B₄Ru₄Y (P4₂/nmc); r²SCAN; net magnetic moment 0.00 μB per atom
stishovite (SiO2) (P42/mnm); PBEsol; lowest optical phonon at the zone centre (negative if imaginary) 216.7 cm⁻¹; mean lattice thermal conductivity at 300 K 82.85 W/(m K); lattice thermal conductivity across the c axis at 300 K 64.80 W/(m K); lattice thermal conductivity along the c axis at 300 K 119.0 W/(m K); mean lattice thermal conductivity at 300 K with a single isotope of each element 84.71 W/(m K) [experiment: thermal conductivity 80 W/(m K) (single crystal, 295 K, time-domain thermoreflectance)]
Al₂LuSi₂ (P3̄m1), compare: mixture; LDA against the same mixture; energy in LDA above the mixture of its competing phases 43 meV per atom
Ga₂Li₃ (R3̄m); PBE; volume 15.5 Å³ per atom [experiment: volume 15.30 Å³/atom (diffraction)]
rock-salt NaBr (Fm-3m); PET-OMAD-S (machine-learned potential); volume 26.1 Å³ per atom [experiment: volume 26.65 Å³/atom (305 K, diffraction)]
RhRu₂ (Cmcm); PBE; volume 13.8 Å³ per atom
PtZnZr₂ (Fm3̄m); r²SCAN, for the best-conducting or the mean polarisation; energy of the lowest plasmon for the best-conducting or the mean polarisation 14.17 eV
alpha-copper(I) gallium oxide, biaxially strained by -1% in the (0001) plane; LDA; energy relative to the unstrained cell 3.130 meV/atom
BiCs₃O₆Te (R3m); HSE06 with spin-orbit coupling; share of the conduction edge's spins on one axis in HSE06 50 %; spin splitting at the conduction edge in HSE06 406 meV; band gap with spin-orbit coupling in HSE06 2.61 eV; spin splitting at the valence edge in HSE06 0.000 meV; Rashba coefficient of the conduction edge in HSE06 1.45 eV Å; Rashba coefficient of the valence edge in HSE06 0.02 eV Å
F₆MgPd (R3̄); r²SCAN; formation energy -2.36 eV per atom
Ga₄Na (I4/mmm); HSE06; volume 20.1 Å³ per atom [experiment: volume 20.17 Å³/atom (diffraction)]
bcc tantalum metal; SCAN; density of states within about 0.4 eV of the Fermi level 1.242 states/eV per atom
GaN₄ScY₂ (R3̄m); PBEsol; lowest optical phonon at the zone centre (negative if imaginary) 79.04 cm⁻¹; mean electronic relative permittivity 10.39; long-wavelength refractive index (mean over directions) 3.223
AsOF (P31); r²SCAN; density 2.92 g/cm³; cohesive energy 3.88 eV/atom
CoTe2, sheet; rev-vdW-DF2; density of states within about 0.2 eV of the Fermi level 0.609 states/eV per atom
Cd₂SiTe₄ (I4̄2m); HSEsol; theoretical band gap 2.33 eV